Calculated properties

Compound; Symmetry; Case; Functional; Remark; Top optical phonon [cm⁻¹]; expt.
brucite magnesium hydroxide; -; -; r2SCAN+rVV10; without LO-TO splitting; 3823; highest zone-centre phonon = 3697 cm⁻¹ (brucite, powder, FTIR)
WC-type niobium nitride; -; -3% uniaxial strain parallel to [11-20]; vdW-DF3-opt2; without LO-TO splitting; 550; -
KGeP; P3m1; -; DFT (PBEsol); without LO-TO splitting; 349; -
Ba2LaPaO6; P21/c; -; DFT (r2SCAN); without LO-TO splitting; 698; -